At the HSE level, a random alloy of Bi2Te2Se0.267S0.733 (R-3m) shows a calculated band gap of 0.74 eV.
At the rSCAN level, SrNbO<sub>3</sub> (No. 74) shows a calculated band gap of 0.00 eV.
According to HSE, BeCuAgGeS4 (I-4) has a calculated band gap of 1.71 eV.
At the HSE level, Zn7S3Te4 (Imm2) shows a calculated band gap of 1.60 eV.
According to HSE, Mg<sub>3</sub>As<sub>2</sub> (No. 12) has a calculated band gap of 1.66 eV. When Mg3As2 (cubic, Ia-3) is measured, the band gap is 2.6 eV.
At the HSE level, MgYRh2Ga2 (P-3m1) shows a calculated band gap of 0.00 eV.
According to r²SCAN, CoNi (Pmmn) has a calculated band gap of 0.00 eV.
According to r2SCAN+rVV10, In<sub>4</sub>AsP<sub>3</sub> (No. 215) has a calculated band gap of 0.81 eV.
At the HSE level, Ag<sub>6</sub>Au<sub>2</sub>Se<sub>3</sub>S (No. 5) shows a calculated band gap of 0.91 eV.
According to rev-vdW-DF2, TiV<sub>2</sub>WN<sub>4</sub> (No. 156) (on the lattice of TiTa2WN4) has a calculated band gap of 0.00 eV.
At the HSE06+D3(BJ) level, W<sub>4</sub>S<sub>4</sub>Te<sub>3</sub>Se (No. 8) shows a calculated band gap of 0.46 eV.
At the HSE06+D3 level, InAl4BiSb4 (R3m) shows a calculated band gap of 0.86 eV.
At the GW (G0W0 from HSE06) level, CaZn<sub>2</sub>Sb<sub>2</sub> (No. 164) shows a calculated band gap of 0.68 eV. In the lab, it shows a band gap of 0.26 eV (polycrystal, thermal gap from the Seebeck maximum).
At the r2SCAN+rVV10 level, SrInAs (No. 156) shows a calculated band gap of 0.58 eV.
According to HSE, C<sub>14</sub>H<sub>10</sub>N<sub>6</sub>O<sub>4</sub>Zn (No. 9) has a calculated band gap of 4.43 eV.
At the HSEsol level, YInTi2O7 (Imma) shows a calculated band gap of 2.84 eV.